Calculated properties

crystal; space group; system; method; result; lab value
cesium lead mercury chloride Cs2PbHgCl6; P21/m, no. 11; -; r²SCAN+rVV10; bulk modulus K 20 GPa; -
AlB2-type ScB2; P6/mmm; +0.8% biaxial strain in the (10-10) plane; r2SCAN meta-GGA; average volume per atom 10.2 A^3/atom; unstrained ScB2 (P6/mmm): volume 10.08 Å³/atom (diffraction)
ScCO3(OH); P-1, no. 2; -; r²SCAN+D4; "theoretical density 2.19 g cm⁻³; energy above the convex hull of competing phases 55 meV/atom"; -
Y-Zr compound YZr; Pm-3m, no. 221; -; DFT (PBE); "theoretical density 5.53 g cm⁻³; energy above the convex hull of competing phases 294 meV/atom; E_coh 4.90 eV per atom; density of states at the Fermi energy 2.18 per eV per atom"; -